Compound & Symmetry & measured & Theory & Theoretical band gap Eg [eV] \\
\hline
galena (PbS) & Fm-3m & band gap = 0.41 eV (powder, diffuse reflectance) & LDA & 0.16 \\
ScClF2 & P4/mmm & - & r2SCAN & 4.32 \\